Computed values

Compound, Space group, Case, Method, Result, experimental value
CuO8P2Te, P21/m, -, r²SCAN+U, P–O nearest-neighbor distance 1.50 angstrom; Cu–O nearest-neighbor distance 1.87 angstrom; Te–O nearest-neighbor distance 1.90 angstrom, -
Pt3Sr2Zn, P63/mmc, -, DFT-r2SCAN, ħω_p 3.62 eV; square root of the mean-square Fermi velocity 4.55 ×10⁵ m/s; figure of merit ρ0λ 19.5 ×10⁻¹⁶ Ω m²; minimum plasma energy ħω_p 3.55 eV; plasma frequency along the direction where it is highest 3.75 eV; product of bulk resistivity and mean free path (ρ0λ) along the optimal axis 17.7 ×10⁻¹⁶ Ω m², -
K(NH3)OH, C2/m, -, r²SCAN+rVV10, calculated minimum direct band gap 4.49 eV, -
F4InSc, C2/c, -, DFT-r2SCAN, E(VB) − E(VB−1) 1.81 eV, -
Ga3InSc4, Pmm2, -, DFT-r2SCAN, Vzz at the In nucleus 5.59 ×10²¹ V/m²; EFG asymmetry parameter η at the In site 0.71; In NQCC (absolute value) 104 MHz; highest-frequency In NQR line 16.6 MHz, -
DyK3O8V2, P-3m1, -, DFT-r2SCAN, 3p orbital population per K atom (occupied states) 6.0; occupied K 3p band centre relative to the VBM -11.41 eV; 5d orbital population per Dy atom (occupied states) 1.2; occupied Dy 5d band centre relative to the VBM -2.54 eV; 3d orbital population per V atom (occupied states) 3.0; occupied V 3d band centre relative to the VBM -2.75 eV, -
ScZr2, Immm, -, DFT-r2SCAN, calculated VBM–CBM gap 0.00 eV, -
MgO2Zn, Cmmm, "(001) biaxial strain, ε = -1.5%", DFT-r2SCAN, calculated VBM–CBM gap 2.55 eV, "MgO2Zn (alloy, P63mc): band gap = 4.5 eV (film)"